Simulation summary

crystal; symmetry; case; theory; κ_lat (a axis) [W/m·K]; b-axis lattice thermal conductivity [W/m·K]; κL along c [W/m·K]; measured
CdSe2Zn; Pmn21; absolute temperature 300 K; r2SCAN+rVV10; 5.4; 4.1; 4.4; -
BaFe2(P2O7)2; C2/c; at 300 K; r2SCAN+U; 1.8; 1.2; 1.8; -
2H-molybdenum(IV) selenide; -; absolute temperature 300 K; r2SCAN+rVV10; 49; 49; 1.6; thermal conductivity 35 W/(m K) (in the basal plane, 295 K, time-domain thermoreflectance), thermal conductivity 2.5 W/(m K) (along c, 295 K, time-domain thermoreflectance)
Bi3Se4Br; C2/m; at 600 K; r2SCAN+rVV10; 0.33; 0.74; 0.39; -